First-principles data

Within r2SCAN, Ag2Si2O5 (P21) is found to have a theoretical band gap of 1.8 eV.

Within HSE06, Bi$_2$IBr (C2/m) is found to have a theoretical band gap of 1.0 eV. When BiBr0.5I0.5 (alloy, C2/m) is measured, the band gap is 0.1 eV (77 K, laser ARPES on cleaved).

Within HSE06, MgBe$_2$F$_6$ (C2) is found to have a theoretical band gap of 9.6 eV.

CsPtAg (P$\bar{6}$m2) was studied in HSE06, where its theoretical band gap equals 0.6 eV.

KRh(PO4)2 (C2/m) was studied in r2SCAN, where its theoretical band gap equals 0.3 eV.

orthorhombic Ga2Se3 (Imm2) was studied in HSE06, where its theoretical band gap equals 1.6 eV. Measurements on Ga2Se3 (β, Cc) find a band gap of 1.96 eV (300 K, indirect, electroabsorption).

Within PBE0, SrAuF (P4/nmm) is found to have a theoretical band gap of 1.4 eV.

Within HSE06, Rb$_2$KGe$_3$Cl$_9$ (P2$_1$/m) is found to have a theoretical band gap of 4.6 eV.